With r²SCAN+rVV10 with HSE06 band edges, we obtain for a W_Pa center in PaRbS₃ (space group Pm3̄m, No. 221) a ZPL (h⁺ capture at q = -2) of 1.12 eV, a Franck–Condon relaxation energy on hole trapping by the -2 charge state of 0.23 eV, a mean phonon energy of the q → q + 1 hole-capture transition with q = -2 of 43 meV, a lower bound on the HR factor for hole capture at charge -2 of 5.4, a classical activation energy for non-radiative capture of a hole by the defect with charge -2 of 0.86 eV and a PL peak position for radiative hole capture by the -2 charge state of 0.89 eV.
Calculations on Ba₂SiTe₅ (space group Cm, No. 8) with r²SCAN+rVV10 yield a distance between the nearest silicon and tellurium atoms of 2.48 angstrom, a dNN(Te–Te) of 2.76 angstrom and a distance between the nearest barium and tellurium atoms of 3.43 angstrom.
With r²SCAN+rVV10, we obtain for defect chalcopyrite CdIn2Te4 (space group I-4) a theoretical band gap Eg of 1.30 eV. Measurements on it find a band gap of 1.27 eV (optical absorption).
With DFT-r2SCAN, we obtain for GaPd₂Gd (space group Pnma, No. 62) a distance between the nearest palladium and gallium atoms of 2.54 angstrom and a distance between the nearest gadolinium and gallium atoms of 3.02 angstrom.
With DFT-HSE06, we obtain for HgRbF (space group P4/nmm, No. 129) a theoretical band gap Eg of 1.52 eV.
Calculations on CuSiO₃·H₂O dioptase with DFT-r2SCAN yield an electron effective mass m* of 41.00 mₑ.
With DSH, we obtain for a Sc_Sr center in K2NiF4-type strontium orthotitanate (sublattice concentration 1/10) a theoretical HOMO-LUMO energy gap ΔEHL of 0.000 eV.
With DFT-r2SCAN, we obtain for Ag₆ScSi₂ (space group P4/mmm, No. 123) an electric field gradient (EFG) Vzz at scandium nuclei of 0.79 ×10²¹ V/m², an EFG asymmetry (Sc) of 0.00, a size of the Sc NMR quadrupolar coupling CQ of 4.21 MHz, a highest Sc NQR frequency of 0.902 MHz, an electric field gradient (EFG) Vzz at silicon nuclei of -0.20 ×10²¹ V/m² and an EFG asymmetry (Si) of 0.00.
Calculations on C₄H₁₆N₂O₈S₂Zn (space group C2/m, No. 12) with r²SCAN+rVV10 yield an electric field gradient (EFG) Vzz at zinc nuclei of 0.79 ×10²¹ V/m², an EFG asymmetry (Zn) of 0.51, a size of the Zn NMR quadrupolar coupling CQ of 2.32 MHz and a highest Zn NQR frequency of 0.666 MHz.
Calculations on Al₂GaRh₂NiTi₃ (space group Amm2, No. 38) with DFT-r2SCAN yield an electric field gradient (EFG) Vzz at gallium nuclei of 5.37 ×10²¹ V/m², an EFG asymmetry (Ga) of 0.15, a size of the Ga NMR quadrupolar coupling CQ of 22.2 MHz, a highest Ga NQR frequency of 11.1 MHz, an electric field gradient (EFG) Vzz at aluminum nuclei of 1.41 ×10²¹ V/m² and an EFG asymmetry (Al) of 0.18.
Calculations on Tb₂BaO₄ (space group Pnma, No. 62) with DFT-r2SCAN yield a bulk modulus B0 of 124 GPa.
Calculations on the rhombohedral Ba₃As₂O₈(0001)/tetragonal AlInAs₂(100) [zincblende (110)] heterojunction with r²SCAN+rVV10 with HSE06 band edges yield a valence band discontinuity ΔEv (positive if higher in Ba₃As₂O₈) of -1.99 eV and a conduction band discontinuity ΔEc (positive if higher in Ba₃As₂O₈) of 2.88 eV.
Calculations on PdRuYGe₂ (space group I4̄m2, No. 119) with DFT-r2SCAN yield a volume of 17.7 Å3/atom.
With r²SCAN + spin-orbit coupling, we obtain for conduction electrons in strontium metaniobate (space group C2/m, No. 12) a Seebeck coefficient at 900 K and a carrier concentration of 1e+18 cm⁻³ of -730 μV K⁻¹, a Seebeck coefficient at 900 K and a carrier concentration of 1e+19 cm⁻³ of -532 μV K⁻¹, a Seebeck coefficient at 900 K and a carrier concentration of 1e+20 cm⁻³ of -336 μV K⁻¹ and a Seebeck coefficient at 900 K and a carrier concentration of 1e+21 cm⁻³ of -160 μV K⁻¹.
Calculations on TcLa₇Br₁₂ (space group R3̄, No. 148) with r²SCAN+rVV10 yield an electric field gradient (EFG) Vzz at technetium nuclei of 2.02 ×10²¹ V/m², an EFG asymmetry (Tc) of 0.11, a size of the Tc NMR quadrupolar coupling CQ of 6.30 MHz and a highest Tc NQR frequency of 1.05 MHz.
Calculations on Mg2Au8In (space group Immm) with DFT-r2SCAN yield a mean atoms-in-molecules (AIM) basin volume for Mg of 5.5 Å³, a mean atoms-in-molecules (AIM) basin volume for Au of 21.8 Å³ and a mean atoms-in-molecules (AIM) basin volume for In of 15.0 Å³.
With WC, we obtain for Ni₂PtCoIr₄ (space group P4̄m2, No. 115) ((1+1) SL) an average DOS within approximately ±0.4 eV of the Fermi level of 1.249 states/eV per atom.
With DFT-r2SCAN, we obtain for MnNi3Ga (space group C2/c) a plasma frequency ωp of 3.62 eV, a root-mean-square Fermi velocity of 3.35 ×10⁵ m/s, a ρ0 × λ of 13.3 ×10⁻¹⁶ Ω m², an ωp,min of 1.99 eV, a largest principal value of ωp of 4.63 eV and a product of resistivity and electron mean free path along the most favourable axis of 8.77 ×10⁻¹⁶ Ω m².
Calculations on Zn₄SSe₂Te (space group R3m, No. 160) with MACE-MPA-0 (machine-learned potential) yield a G_Hill of 23.65 GPa, an aggregate Young's modulus Y (VRH) of 61.64 GPa, a stiffness matrix element C11 of 87.74 GPa, a stiffness matrix element C12 of 34.69 GPa, a stiffness matrix element C13 of 30.11 GPa and a stiffness matrix element C33 of 104.9 GPa.
Calculations on the rhombohedral RbTbS₂(0001)/hexagonal MoTe₂(0001) heterojunction with r²SCAN+rVV10 with HSE06 band edges (remark: 4f levels left out) yield a valence band discontinuity ΔEv (positive if higher in RbTbS₂) of 0.721 eV and a conduction band discontinuity ΔEc (positive if higher in RbTbS₂) of 2.64 eV.
With DFT-PBEsol, we obtain for the (110) surface of Pd3AuZn4 (space group P4/mmm) (8.2 Å film) a vacuum work function of 4.71 eV.
Calculations on C28H34CdN6O10 (space group P-1) with r²SCAN+rVV10 yield a mean atoms-in-molecules (AIM) basin volume for N of 14.5 Å³, a mean atoms-in-molecules (AIM) basin volume for H of 4.9 Å³, a mean atoms-in-molecules (AIM) basin volume for Cd of 14.8 Å³, a mean atoms-in-molecules (AIM) basin volume for C of 9.2 Å³ and a mean atoms-in-molecules (AIM) basin volume for O of 17.6 Å³.
Calculations on CaTh3N4 (space group Pm-3m) with DFT-r2SCAN yield a volumetric mass density of 9.78 g/cm³, an energy relative to competing phases of 16 meV per atom, a cohesive energy of the solid of 6.55 eV atom⁻¹ and a total density of states (TDOS) at EF of 0.24 per eV per atom.
With r²SCAN+U+rVV10, we obtain for CoBr2·4H2O (space group P21/c) a 44 component of the elastic stiffness tensor in Voigt notation of 9.5 GPa, a 55 component of the elastic stiffness tensor in Voigt notation of 15.4 GPa, a 66 component of the elastic stiffness tensor in Voigt notation of 5.4 GPa, a 15 component of the elastic stiffness tensor in Voigt notation of 0.9 GPa, a 25 component of the elastic stiffness tensor in Voigt notation of 1.1 GPa and a 35 component of the elastic stiffness tensor in Voigt notation of 5.0 GPa.